Simulation summary

[DFT-r2SCAN] Pd2Sn3Sb [R3m]: rigidity modulus = 14 GPa, Young's modulus = 39 GPa
[DFT-r2SCAN] Sr4MnBi3O [P4/nmm]: calculated density = 6.24 g cm⁻³, signed distance to the hull of all other phases (positive above) = 106 meV/atom, atomisation energy per atom = 3.49 eV atom⁻¹, DOS at the Fermi level = 0.27 per eV per atom
[DFT-PBEsol] Li3Sb [Fm-3m]: ν_VRH = 0.178, polycrystalline longitudinal elastic wave velocity vl = 4.518 km/s, transverse wave speed cT in a polycrystalline solid = 2.828 km/s, elastic Debye temperature θD = 360.1 K
[vdW-DF-C09] Sr2ClF3 [Pn-3m]: highest Γ-point phonon frequency of the simulation cell = 312.2 cm^-1
[DFT-r2SCAN] GeSi2O6 [C2], aluminum on the silicon site (Al_Si), 25% Al doping: calculated widest gap in the density of states around EF = 4.760 eV, calculated E_gap (HOMO-LUMO) = 0.000 eV
[DFT-HSE06] La3BiSe3 [P4/nmm]: calculated band gap Eg = 0.00 eV
[DFT-r2SCAN] BaMn2Sb2 [P-3m1]: average electron effective mass = 0.68 m_0
[DFT-PBEsol] B1 muriate of potash: ν_VRH = 0.272, polycrystalline longitudinal elastic wave velocity vl = 3.970 km/s, transverse wave speed cT in a polycrystalline solid = 2.220 km/s, elastic Debye temperature θD = 235.6 K; vs lab value: Poisson's ratio 0.29 (rocksalt), longitudinal speed of sound 4.11 km/s (sylvite, polycrystal, pore-free evaporite rock, mean value), transverse speed of sound 2.18 km/s (sylvite, isotropic polycrystalline average), Debye temperature 235 K (calorimetric, limit T to 0 K)
[DFT-r2SCAN] Li5Hg2As3Se12 [P-4]: q_Bader(Se) = -0.61 e
[DFT-r2SCAN] (11-20) wurtzite boron monophosphide surface, 7.9 Å thick film: surface energy σ = 1.75 J m⁻²
[r2SCAN+rVV10 with independent particles and r2SCAN+rVV10's gap] chalcopyrite silver aluminum diselenide: high-frequency dielectric constant ε∞ in the independent-particle approximation = 6.44, polarization anisotropy of the absorption onset = 0.27 eV
[DFT-PBEsol] ordered Sc0.25In0.25Al0.5N [P3m1], at p = 1.5 GPa: softest optical mode frequency at q = 0 (negative if unstable) = 73.51 cm^-1, relative permittivity εr (electronic contribution, averaged over directions) = 5.944, mean long-wavelength refractive index = 2.438
[r2SCAN+rVV10] Ag2ZnTiS4 [I-4]: calculated density = 4.42 g cm⁻³, signed distance to the hull of all other phases (positive above) = 43 meV/atom, atomisation energy per atom = 3.96 eV atom⁻¹
[DFT-r2SCAN] Sr2LuNbO6 [I4mm]: cell volume per atom = 14.2 Å³/atom
[DFT-PBE] PrIr4B4 [P42/n] (remark: 4f levels left out): calculated band gap Eg = 0.00 eV
[r2SCAN+rVV10] Ba5Ga4Se10 [Fmm2]: cell volume per atom = 28.3 Å³/atom
[DFT-r2SCAN] MgNi2P2 [I4/mmm]: calculated density = 5.16 g cm⁻³, signed distance to the hull of all other phases (positive above) = 22 meV/atom, atomisation energy per atom = 4.15 eV atom⁻¹, DOS at the Fermi level = 0.41 per eV per atom
[DFT-HSE06] rutile germanium oxide: calculated direct band gap = 3.74 eV; vs lab value: optical gap 5.35 eV (rutile, direct-allowed transition)
[PBE+D3] ordered InSe0.5S0.5 [P-3m1], isolated sheet, 2 ML: cleavage energy = 0.30 J m⁻²
[HSE03] hexagonal nickel monoselenide: calculated band gap Eg = 0.00 eV
[linear response in PBEsol] NaSn2Bi2 [R-3m]: electron-phonon coupling parameter λel-ph = 0.91
[DFT-PBEsol] A-type yttrium(III) oxide: single-crystal elastic constant C33 = 182.4 GPa, single-crystal elastic constant C44 = 87.56 GPa, ν_VRH = 0.347, polycrystalline longitudinal elastic wave velocity vl = 6.233 km/s, transverse wave speed cT in a polycrystalline solid = 3.014 km/s, elastic Debye temperature θD = 426.2 K; vs lab value: Y2O3 (Ia-3): longitudinal speed of sound 6.931 km/s (polycrystal, 99.7% dense, ultrasonic), transverse speed of sound 3.712 km/s (polycrystal, 99.7% dense, ultrasonic); Y2O3 (cubic, Ia-3): Poisson's ratio 0.3 (293 to 1273 K), Debye temperature 465 K (single crystal)
[DFT-r2SCAN] antifluorite dimagnesium stannide [Fm-3m], at p = 2 GPa: softest optical mode frequency at q = 0 (negative if unstable) = 207.7 cm^-1
[DFT-HSE06] AgPbF7 [P-1]: calculated band gap Eg = 3.23 eV